{"compound": "CaHf2O5", "space_group": "Cmcm", "system": "+0.75% biaxial strain in the (001) plane", "method": "DFT-LDA", "computed min. direct gap [eV]": 4.613}
{"compound": "rhombohedral GeTe", "method": "DFT-LDA", "computed min. direct gap [eV]": 0.534}
{"compound": "KI", "system": "(001) surface slab, thickness ≈ 10 Å, Rb substituted for the outermost K", "method": "HSE06 hybrid DFT", "computed min. direct gap [eV]": 4.949}
{"compound": "Rb2PdC2", "space_group": "P-3m1", "system": "on the lattice of K2PdC2", "method": "DFT-LDA", "computed min. direct gap [eV]": 1.686, "experimental value": "unstrained Rb2PdC2 (P-3m1): smallest direct gap = 2.77 eV (powder, diffuse reflectance)"}
{"compound": "tetragonal MgZn2O3", "space_group": "I-4m2, no. 119", "system": "+4.5% axial strain in the [001] direction", "method": "B3LYP", "computed min. direct gap [eV]": 3.513, "experimental value": "MgZn2O3 (alloy, P63mc): band gap = 3.99 eV (film, optical transmission)"}
{"compound": "AlBP2", "space_group": "P-4m2", "method": "TASK", "computed min. direct gap [eV]": 1.294}
{"compound": "rhombohedral GaAlN2", "space_group": "R3m, no. 160", "method": "PBE+D3(BJ)", "computed min. direct gap [eV]": 2.692}
{"compound": "wurtzite CdS", "system": "at 4 GPa", "method": "HSE06 hybrid DFT", "computed min. direct gap [eV]": 2.140, "experimental value": "CdS (P63mc) at ambient pressure: band gap = 2.58 eV (at 1.3 K)"}